Simulation summary

AlB2-type manganese diboride (space group P6/mmm, hexagonal) (-0.75% strain applied along the [1-100] axis) was studied in HSE06, where its average volume per atom equals 8.2 Å³ per atom. In experiments on unstrained MnB2 (P6/mmm), the volume is 7.93 Å³/atom (diffraction). Within r2SCAN+D3(BJ), H5NBr2 (space group Imm2, orthorhombic) (at 2 GPa) is found to have an average volume per atom of 14.1 Å³ per atom. Within MACE-MPA-0 (machine-learned potential), CsCl-type AuZn is found to have an average volume per atom of 16.2 Å³ per atom. When it is measured, the volume is 15.58 Å³/atom (diffraction). RuIrTe6 (space group P-1, triclinic) was studied in r2SCAN+rVV10, where its average volume per atom equals 25.1 Å³ per atom. Within PET-OMAD-S (machine-learned potential), YPt2Al3 (space group P6/mmm, hexagonal) is found to have an average volume per atom of 17.2 Å³ per atom. PdCuSn2 (space group Fm-3m, cubic) was studied in vdW-DF2, where its average volume per atom equals 21.9 Å³ per atom. RaBa4O5 (space group P63/mmc, hexagonal) was studied in r2SCAN+rVV10, where its average volume per atom equals 20.6 Å³ per atom. Within r2SCAN+U, Er2Co(SO4)2(TeO3)2 (space group P-1, triclinic) is found to have an average volume per atom of 13.4 Å³ per atom. Within MACE-MPA-0 (machine-learned potential), MgBeMn2Te4 (space group R3m, rhombohedral) (remark: not the ground state) is found to have an average volume per atom of 30.8 Å³ per atom. Ru2CoNi2 (space group C2/m) was studied in HSE06 (remark: doubtful: the cell isn't fully relaxed), where its average volume per atom equals 12.8 Å³ per atom. Ag2In2GeO6 (space group C2/m) was studied in vdW-DF3-opt1, where its average volume per atom equals 14.5 Å³ per atom. Ba4Pt (space group Pm-3m, cubic) was studied in MACE-MPA-0 (machine-learned potential), where its average volume per atom equals 53.0 Å³ per atom. Within r2SCAN, Lu2S2Te (space group P-3m1, trigonal) is found to have an average volume per atom of 25.2 Å³ per atom. RbInPH (space group P63mc) was studied in PBEsol, where its average volume per atom equals 24.2 Å³ per atom. orthorhombic perovskite MgTiO3 (space group Pnma) was studied in r2SCAN, where its average volume per atom equals 9.8 Å³ per atom. Measurements on MgTiO3 (R-3) find a volume of 10.26 Å³/atom (diffraction). LaCoP (space group I41md, tetragonal) was studied in r2SCAN, where its average volume per atom equals 19.6 Å³ per atom. Within rev-vdW-DF2, CrMn2I6 (space group C2/m, monoclinic) is found to have an average volume per atom of 32.7 Å³ per atom. ErHBr2 (space group P63/mmc) was studied in HSE06+D3(BJ), where its average volume per atom equals 20.7 Å³ per atom. Eu(CH3ON)2(HCO2)3 (space group C2, monoclinic) was studied in r2SCAN, where its average volume per atom equals 10.3 Å³ per atom. In the lab, it shows a volume of 10.27 Å³/atom (293 K, diffraction). InSbSe4 (space group P1) was studied in rVV10, where its average volume per atom equals 27.4 Å³ per atom. MgRuO4 (space group P2/c, monoclinic) was studied in r2SCAN, where its average volume per atom equals 10.7 Å³ per atom. PdGaS3 (space group Imm2) was studied in r2SCAN+rVV10, where its average volume per atom equals 21.7 Å³ per atom. Within PBEsol, NaLuO2 (space group P63/mmc, hexagonal) (at 4 GPa) is found to have an average volume per atom of 12.6 Å³ per atom. Within r2SCAN+rVV10, Cu4S5 (space group R3m, rhombohedral) is found to have an average volume per atom of 16.8 Å³ per atom.